Computed values

Crystal, Symmetry, System, Theory, Remark, Result, observed
ZrGeO4, I41/amd, -, r2SCAN, without LO-TO splitting, ω_max(Γ) 909 1/cm, "ZrGeO4 (I41/a): highest zone-centre phonon = 802 cm⁻¹ (powder, Raman spectroscopy)"
Cu3WSbSe3, "R3m, no. 160", -, r2SCAN, -, heat of formation -0.2 eV/atom, -
NaCl-type strontium monosulfide (110) surface, -, 6.3 Å slab, HISS, -, calculated smallest valence-to-conduction band gap at the same k-point 2.578 eV, "bulk SrS (NaCl type, Fm-3m): smallest direct gap = 4.83 eV (single crystal, 2 K, direct gap at X point)"
VMoCo6, "P-6m2, no. 187", -, r2SCAN, -, V_zz(V) -0.95 ×10²¹ V/m²; EFG asymmetry parameter η at the V site 0.00; magnitude of the V quadrupole coupling constant 1.19 MHz; highest nuclear quadrupole resonance frequency of vanadium 0.255 MHz; V_zz(Mo) -2.51 ×10²¹ V/m²; EFG asymmetry parameter η at the Mo site 0.00, -
Sc2SbBi, "P63/mmc, no. 194", at 4 GPa, PET-OMat-S (machine-learned potential), -, frequency of the lowest Γ-point optical mode (negative values denote imaginary frequencies) 58.28 1/cm, -
Y2SSe2, "Immm, no. 71", -, PET-MAD-S 1.6+D3(BJ) (machine-learned potential), -, "frequency of the lowest Γ-point optical mode (negative values denote imaginary frequencies) 93.57 1/cm; lattice thermal conductivity at room temperature, averaged over x, y and z 7.812 W/(m·K); isotropic average of the lattice thermal conductivity tensor at room temperature in the absence of isotopic disorder 7.948 W/(m·K)", -
Ba2FeUO6, Fm-3m, at 600 K, r2SCAN+U, -, phonon thermal conductivity 2.6 W/(m·K); isotopically pure κ_ph 2.6 W/(m·K); phonon thermal conductivity for a grain size of 100 nm 2.4 W/(m·K); lattice thermal diffusivity 0.98 mm²/s; C_V/V 2.69 MJ/(m³ K); heat-capacity-weighted relative anharmonic linewidth (% of phonon frequency) 6.0, -
Sc2AsTe, R-3m, -, LAK, -, heat of formation -1.3 eV/atom, -